First-principles data

Rb2SeS3 (C2/c)
functional: r2SCAN+rVV10
volume per atom: 28.1 Å^3/atom

Hg2SeTe (Fdd2)
functional: MACE-MPA-0 (machine-learned potential)
volume per atom: 34.0 Å^3/atom

Sc3NiZn2 (P-3m1)
functional: r2SCAN meta-GGA
volume per atom: 17.5 Å^3/atom

vacancy-ordered double perovskite rubidium hexabromotellurate (Fm-3m)
functional: BEEF-vdW
volume per atom: 39.0 Å^3/atom

US4Cl (P-1)
functional: r2SCAN+rVV10
volume per atom: 23.4 Å^3/atom

LiAg5Br8 (I-4)
functional: r2SCAN+rVV10
volume per atom: 25.0 Å^3/atom

manganese(III) oxide (R-3)
functional: r2SCAN meta-GGA
volume per atom: 9.9 Å^3/atom
measured: volume 9.87 Å³/atom (diffraction)

In3Al2P3As2 (R3m), at 2 GPa
functional: r2SCAN meta-GGA
volume per atom: 23.9 Å^3/atom

Ba3Sb2P4 (P2_1)
functional: r2SCAN meta-GGA
volume per atom: 30.6 Å^3/atom

La2GaAl (Amm2)
functional: r2SCAN meta-GGA
volume per atom: 28.8 Å^3/atom

Sr4MgAg (P2_1/m)
functional: r2SCAN meta-GGA
volume per atom: 41.3 Å^3/atom

Ba11InAs9 (Iba2)
functional: r2SCAN+rVV10
volume per atom: 33.6 Å^3/atom

HfFeZn2 (R-3m)
functional: r2SCAN meta-GGA
volume per atom: 15.3 Å^3/atom

La6AlCrO2 (Fm-3m)
functional: DFT (PBEsol)
remark: doubtful: two programs disagree under PBEsol
volume per atom: 24.5 Å^3/atom

NaMnF4 (P21/c)
functional: r2SCAN+U
volume per atom: 12.8 Å^3/atom
measured: volume 12.81 Å³/atom (diffraction)

Hf3MoC4 (I4/mmm)
functional: DFT (PBEsol)
volume per atom: 11.6 Å^3/atom

SrPdIn3 (Pnma)
functional: r2SCAN meta-GGA
volume per atom: 25.0 Å^3/atom

LaNi3Cu2 (P6/mmm), (0001) in-plane biaxial strain of -1.2%
functional: HISS
volume per atom: 14.3 Å^3/atom

IrCoSi (P4/nmm)
functional: r2SCAN meta-GGA
volume per atom: 12.2 Å^3/atom

V6NiRh (Pm-3)
functional: r2SCAN meta-GGA
volume per atom: 12.9 Å^3/atom

schreibersite (triiron phosphide)
functional: r2SCAN meta-GGA
volume per atom: 11.4 Å^3/atom

chalcopyrite AgTlSe2
functional: CAM-B3LYP
volume per atom: 29.6 Å^3/atom
measured: AgTlSe2 (P-31m): volume 28.01 Å³/atom (diffraction)

CrCo5 (P4/mmm)
functional: r2SCAN meta-GGA
remark: doubtful
volume per atom: 10.9 Å^3/atom

MnRuCu3As (P2_1/m)
functional: r2SCAN meta-GGA
volume per atom: 13.2 Å^3/atom

La6Ir3Au (P2_1/m)
functional: r2SCAN meta-GGA
volume per atom: 29.9 Å^3/atom

α-cristobalite GeO2 (P41212)
functional: r2SCAN meta-GGA
volume per atom: 14.7 Å^3/atom
measured: GeO2 (P42/mnm): volume 9.20 Å³/atom (diffraction)

Ba2YCu4O8 (Cmmm)
functional: r2SCAN meta-GGA
volume per atom: 13.4 Å^3/atom
measured: volume 13.47 Å³/atom (diffraction)

Sr10Cu5W2Mo3O30 (P-1)
functional: r2SCAN+U
volume per atom: 12.4 Å^3/atom

Cd2Zn5S4Se3 (R3m)
functional: DFT (PBEsol)
volume per atom: 22.1 Å^3/atom

Cu2VS2 (P1)
functional: r2SCAN+rVV10
volume per atom: 15.3 Å^3/atom

GdGaO2 (P21/m)
functional: r2SCAN meta-GGA
volume per atom: 16.1 Å^3/atom

Ca5NbO6 (C2/m)
functional: r2SCAN meta-GGA
volume per atom: 13.0 Å^3/atom